[self-consistent phonons (a learned potential corrected by r2SCAN, on DFT's structure as the potential relaxed it when warm)] Ce₃O₆Rb₂ (C2/m): dynamical stabilization temperature (SCPH, r2SCAN-corrected potential) = 0.0 K, lattice anharmonicity σ at 300 K (SCPH with an r²SCAN-corrected force field, zero-point effects omitted) = 0.23, lowest cell-doubling ω_static (SCPH, 300 K, r2SCAN-corrected MLP) = 34 cm⁻¹, static frequency of the lowest-lying zone-centre optic mode at 300 K by SCPH with an interatomic potential corrected to the r2SCAN level = 49 cm⁻¹, minimum static SCPH frequency in the supercell at 300 K with a machine-learned potential corrected to r2SCAN = 33 cm⁻¹, vibrational entropy at 300 K by SCPH in a potential corrected to r2SCAN = 328 J/(mol K)
[PBEsol+DMFT] Fe₂LaSi (R3m): electronic specific heat coefficient Cel/T = 29.272 mJ/(mol K²)
[r²SCAN] LaO₆TeTi (P-31c): formation energy relative to the convex hull = 113 meV atom⁻¹, cohesive energy = 5.65 eV/atom, DOS(EF) = 0.18 per eV per atom, γ_bare = 3.87 mJ/(mol K²), mass density = 5.44 g/cm^3, formation energy with SOC = -2.540 eV/atom
[r²SCAN] AlPd₂Pr (Pnma): formation energy relative to the convex hull = 0.0 meV atom⁻¹, DOS(EF) = 0.48 per eV per atom, γ_bare = 4.48 mJ/(mol K²), mass density = 8.07 g/cm^3
[r²SCAN] Pt3InSb2 (Cmcm): formation energy relative to the convex hull = 0.0 meV atom⁻¹, cohesive energy = 4.63 eV/atom, DOS(EF) = 0.37 per eV per atom, γ_bare = 5.22 mJ/(mol K²), mass density = 12.74 g/cm^3, formation energy with SOC = -0.500 eV/atom
[r²SCAN] Cr₂DyGe₂ (I4/mmm): formation energy relative to the convex hull = 0.0 meV atom⁻¹, DOS(EF) = 0.41 per eV per atom, γ_bare = 4.80 mJ/(mol K²), mass density = 7.62 g/cm^3, net magnetic moment excluding 4f moments = 0.00 μB per formula unit
[r²SCAN] GaTaO4 (Pnc2): phonon contribution to the entropy (T = 50 K) = 6.0 J/(mol K), phonon contribution to the entropy (T = 100 K) = 24.0 J/(mol K), phonon contribution to the entropy (T = 200 K) = 67.8 J/(mol K), phonon contribution to the entropy (T = 298 K) = 106.8 J/(mol K), phonon contribution to the entropy (T = 600 K) = 195.0 J/(mol K), phonon contribution to the entropy (T = 1000 K) = 267.6 J/(mol K)
[PBEsol+DMFT] TiCo2P2 (I4/mmm), on the lattice of ZrCo2P2: electronic specific heat coefficient Cel/T = 21.100 mJ/(mol K²)
[r²SCAN] AuTi₂Zn₂ (P4/mbm): formation energy relative to the convex hull = 103 meV atom⁻¹, cohesive energy = 3.41 eV/atom, DOS(EF) = 0.61 per eV per atom, γ_bare = 7.20 mJ/(mol K²), mass density = 8.93 g/cm^3, formation energy with SOC = -0.278 eV/atom
[a learned potential, harmonic, on a structure that the potential relaxed and DFT didn't] Ca₂Fe₄GdNaO₂₄Ti₈ (Pmm2): upper-to-lower edge frequency ratio of the lowest phonon band gap (machine-learning potential, 1 if no gap) = 1, ZPE (MLIP) = 66.0 meV atom⁻¹, S_vib (298 K, MLIP) = 752 J/(mol K)
[PBEsol+DMFT] Ag₃Al₄Co₄CuNi₄ (Immm): electronic specific heat coefficient Cel/T = 85.94 mJ/(mol K²)
[r²SCAN] LaPt₃ (R-3m): formation energy relative to the convex hull = 8 meV atom⁻¹, cohesive energy = 6.26 eV/atom, DOS(EF) = 0.80 per eV per atom, γ_bare = 7.52 mJ/(mol K²), mass density = 15.55 g/cm^3, formation energy with SOC = -0.987 eV/atom
[PBEsol+DMFT] (110)-oriented CoMgSc₂ surface (P4/mmm), 4.4 Å film: electronic specific heat coefficient Cel/T = 14.908 mJ/(mol K²)
[harmonic phonons in HSE06 (as a correction to r2SCAN's)] spinel ZnGa2O4 (Fd-3m): S_vib (298 K, HSE06) = 121.1 J/(mol K), heat capacity at 298 K in the harmonic approximation (HSE06) = 131.6 J/(mol K), upper edge divided by lower edge of the lowest-frequency gap in the HSE06 phonon spectrum (set to 1 without a gap) = 1.03, highest Γ-point phonon frequency without LO-TO splitting (HSE06) = 716 cm⁻¹, HSE06 imaginary soft-mode frequency (most negative value, 0 if none) = 0 cm⁻¹, wavenumber of the lowest-lying q = 0 optical phonon at the HSE06 level (negative for an unstable mode) = 135 cm⁻¹ [experiment: highest zone-centre phonon 714 cm⁻¹ (Raman)]
[r²SCAN] AgNi5Se8 (F-43m): formation energy relative to the convex hull = 32 meV atom⁻¹, cohesive energy = 3.61 eV/atom, DOS(EF) = 0.52 per eV per atom, γ_bare = 17.1 mJ/(mol K²), mass density = 6.52 g/cm^3
[r²SCAN] Ba8Bi10O27 (R-3): formation energy relative to the convex hull = 78 meV atom⁻¹, cohesive energy = 4.41 eV/atom, DOS(EF) = 0.06 per eV per atom, γ_bare = 6.8 mJ/(mol K²), mass density = 8.02 g/cm^3, formation energy with SOC = -1.732 eV/atom
[PBEsol+DMFT] B₆Co₂HfTi (Amm2), 1 + 1 superlattice: electronic specific heat coefficient Cel/T = 4.33 mJ/(mol K²)
[r2SCAN, harmonic] Be3ScN3 (P63/mmc): ω_upper/ω_lower of the lowest phonon gap (r2SCAN, 1 if none) = 1, r2SCAN ZPE = 98.5 meV atom⁻¹, r2SCAN vibrational entropy at 298 K = 71.4 J/(mol K)
[r2SCAN+rVV10] AgBa₂HfSe₅ (Cmc2₁): formation energy relative to the convex hull = 84 meV atom⁻¹, cohesive energy = 4.65 eV/atom, DOS(EF) = 0.36 per eV per atom, γ_bare = 7.74 mJ/(mol K²), mass density = 6.34 g/cm^3, formation energy with SOC = -1.562 eV/atom
[r²SCAN] Cr₄TiZr (F-43m): formation energy relative to the convex hull = 142 meV atom⁻¹, cohesive energy = 3.91 eV/atom, DOS(EF) = 0.44 per eV per atom, γ_bare = 6.24 mJ/(mol K²), mass density = 6.39 g/cm^3
[r²SCAN] F₃Tl (Pnma): CV at 50 K = 21.2 J/(mol K), CV at 100 K = 48.0 J/(mol K), CV at 200 K = 77.2 J/(mol K), CV at 298 K = 88.0 J/(mol K), CV at 600 K = 96.4 J/(mol K), CV at 1000 K = 98.4 J/(mol K)
[a learned potential, harmonic, on a structure that the potential relaxed and DFT didn't] Sc₅Sn₃ (P6₃/mcm), element: Sc: upper-to-lower edge frequency ratio of the lowest phonon band gap (machine-learning potential, 1 if no gap) = 1.04, ZPE (MLIP) = 30.4 meV atom⁻¹, S_vib (298 K, MLIP) = 268.8 J/(mol K), scandium phonon band centre from a machine-learned interatomic potential = 187 cm⁻¹, single-axis rms vibrational amplitude of scandium at 298 K with a machine learning interatomic potential = 0.086 angstrom
[PBEsol+DMFT] CrV₇ (I4/mmm): electronic specific heat coefficient Cel/T = 38.984 mJ/(mol K²)
[r²SCAN] La5AgSn2 (I4/mmm): formation energy relative to the convex hull = 116 meV atom⁻¹, cohesive energy = 4.14 eV/atom, DOS(EF) = 1.02 per eV per atom, γ_bare = 19.20 mJ/(mol K²), mass density = 7.05 g/cm^3, formation energy with SOC = -0.507 eV/atom
[r²SCAN] AgGeLa₄N (Cmcm): formation energy relative to the convex hull = 52 meV atom⁻¹, cohesive energy = 4.70 eV/atom, DOS(EF) = 0.13 per eV per atom, γ_bare = 2.17 mJ/(mol K²), mass density = 6.37 g/cm^3
[PBEsol+DMFT] Mo2PtAg (Pmm2): electronic specific heat coefficient Cel/T = 6.556 mJ/(mol K²)
[r²SCAN] Hf6Al2N (Fm-3m): formation energy relative to the convex hull = 108 meV atom⁻¹, cohesive energy = 6.17 eV/atom, DOS(EF) = 0.90 per eV per atom, γ_bare = 19.17 mJ/(mol K²), mass density = 11.33 g/cm^3, formation energy with SOC = -0.597 eV/atom
[r²SCAN] BaCaSi (P4/nmm): CV at 50 K = 29.1 J/(mol K), CV at 100 K = 52.5 J/(mol K), CV at 200 K = 67.8 J/(mol K), CV at 298 K = 71.4 J/(mol K), CV at 600 K = 74.1 J/(mol K), CV at 1000 K = 74.4 J/(mol K)
[r²SCAN] Ba₇In₄ (P-6m2): formation energy relative to the convex hull = 46 meV atom⁻¹, cohesive energy = 2.59 eV/atom, DOS(EF) = 0.61 per eV per atom, γ_bare = 15.8 mJ/(mol K²), mass density = 4.72 g/cm^3
[r²SCAN] BeCsF₃ (Pnma): CV at 50 K = 37.0 J/(mol K), CV at 100 K = 59.0 J/(mol K), CV at 200 K = 83.5 J/(mol K), CV at 298 K = 97.5 J/(mol K), CV at 600 K = 115.0 J/(mol K), CV at 1000 K = 121.0 J/(mol K)
[r²SCAN] Ta4V2Si5 (Ibam): formation energy relative to the convex hull = 12 meV atom⁻¹, cohesive energy = 6.48 eV/atom, DOS(EF) = 0.54 per eV per atom, γ_bare = 13.9 mJ/(mol K²), mass density = 10.11 g/cm^3, formation energy with SOC = -0.616 eV/atom
[r²SCAN] FeLa₂Mg₄Pt (Amm2): formation energy relative to the convex hull = 115 meV atom⁻¹, cohesive energy = 3.45 eV/atom, DOS(EF) = 0.50 per eV per atom, γ_bare = 9.44 mJ/(mol K²), mass density = 5.50 g/cm^3, formation energy with SOC = -0.313 eV/atom